Simulation summary

Formula & Space group & System & Method & Remark & Result & experiment \\
\hline
BeCl$_{2}$ & Pn-3m & - & r2SCAN0 & - & net moment 0.00 μB per atom & - \\
KNaF$_{2}$ & P4/mmm & - & PBEsol & - & volume 16.0 Å³ per atom & - \\
CaZnSn & P6$_{3}$mc & - & PBEsol & - & phonon-limited resistivity at 300 K along the best direction 21.79 μΩ cm; ratio of the highest to the lowest resistivity by direction 2.22 & - \\
K$_{3}$HgZn$_{2}$Sb$_{3}$ & Cmcm & - & r2SCAN+rVV10 & - & energy of formation -0.48 eV per atom & - \\
(20-21)-oriented CaCo$_{3}$Ru$_{3}$P$_{4}$ surface & P-6m2 & - & PET-MAD & - & transition-state energy for splitting N2 by a learned potential, which relaxed the structures 0.33 eV; adsorption energy of whole N2 by a learned potential, which relaxed the structures -1.15 eV; energy of N2's fragments side by side by a learned potential, which relaxed the structures -0.62 eV & - \\
YCdGe & I4/mmm & - & r2SCAN & - & phonon-limited resistivity at 300 K along the best direction in r2SCAN 13.79 μΩ cm; ratio of the highest to the lowest resistivity by direction in r2SCAN 3.34; phonon-limited resistivity at 77 K by Ziman's formula in r2SCAN 2.90 μΩ cm; rise of the phonon-limited resistivity with temperature at 300 K in r2SCAN 0.358 % per K; Drude lifetime of the electrons at 300 K 19.1 fs; plasma energy in r2SCAN 3.78 eV & - \\
ZnBe$_{4}$Se$_{5}$ & R3m & - & r2SCAN & - & energy of formation -0.89 eV per atom & - \\
wurtzite LaN & P6$_{3}$mc & - & PBE & - & net moment 0.00 μB per atom & - \\
KAgFe$_{2}$Te$_{4}$ & P2 & - & r2SCAN linear response & - & Curie-Weiss temperature by linear response -1602 K & - \\
GaBP$_{2}$ & P3m1 & - & PBEsol & - & energy of formation -0.15 eV per atom & - \\
Yb$_{5}$As$_{2}$Te & I4/mcm & - & PBE & - & density 8.78 g/cm³; cohesive energy 3.16 eV/atom; states at Fermi level 0.43 per eV per atom & - \\
PbSn$_{3}$O$_{4}$ & - & two-dimensional (2D) nanosheet & PBE & doubtful & electron affinity 2.09 eV & - \\
BeSiS & Pnma & - & r2SCAN & - & net moment 0.00 μB per atom & - \\
ScInN$_{2}$ & P3m1 & ε$_{biax}$ = +2.4% in the (0001) plane & MACE-MPA-0 (machine-learned potential) & - & volume 15.5 Å³ per atom & - \\
RuPo$_{2}$ & Pbcn & - & r2SCAN+rVV10 & - & shear modulus 62 GPa; Young's modulus 154 GPa & - \\
Sb$_{6}$O$_{13}$ & Imm2 & - & r2SCANh & - & computed least direct gap 3.74 eV; computed band gap with spin-orbit coupling 3.31 eV; density 5.75 g/cm³; energy above competing phases 58 meV/atom & - \\
Heusler Cu$_{2}$MnIn & - & - & r2SCAN & - & density 8.39 g/cm³; cohesive energy 3.41 eV/atom; states at Fermi level 0.34 per eV per atom & density 8.24 g/cm³ (Heusler) \\
rutile SnO2 & P42/mnm & +1.5% biaxial strain in the (001) plane & optB86b-vdW & - & volume 12.6 Å³ per atom & unstrained SnO2 (P42/mnm): volume 11.91 Å³/atom (diffraction) \\
BeHgS$_{2}$ & P3m1 & - & PBEsol & - & volume 19.2 Å³ per atom & - \\
β-NaFeO2-type MgSiN$_{2}$ & - & under biaxial strain of +2% in the (010) plane, other dimensions fixed & PBEsol & - & static permittivity 9.3 & unstrained MgSiN2 (Pna21): static permittivity 10 (powder) \\
La$_{2}$LuAlO$_{6}$ & C2/m & - & HSE06 & - & computed band gap 5.38 eV & - \\
CdSO4 & I-4 & - & r2SCAN & - & energy of formation -1.45 eV per atom & CdSO4 (Pmn21): formation enthalpy -934.4 kJ/mol \\
RuAl & Pm-3m & using the RuSi cell parameters & PET-OMat-S (machine-learned potential) & without LO-TO splitting & top optical phonon 350 cm⁻¹ & - \\
layered LiCoO2 & R-3m & -3% biaxial strain in the (10-10) plane & r2SCAN & - & mean electron mass 1.70 electron masses & - \\